{"formula": "NaSn(BF4)F2", "sg": "P1, #1", "xc": "r2SCAN", "volume [Å³/atom]": 14}
{"formula": "InAl2", "sg": "P-3m1, #164", "xc": "r2SCAN", "volume [Å³/atom]": 19}
{"formula": "antiperovskite Sr3PbO", "sg": "Pm-3m", "case": "+2% biaxial strain in the (110) plane", "xc": "r2SCAN", "volume [Å³/atom]": 28, "measured": "unstrained Sr3PbO (Pm-3m): volume 27.32 Å³/atom (diffraction)"}
{"formula": "SnO2", "sg": "I-42d", "xc": "BEEF-vdW", "volume [Å³/atom]": 23, "measured": "SnO2 (P42/mnm): volume 11.91 Å³/atom (diffraction)"}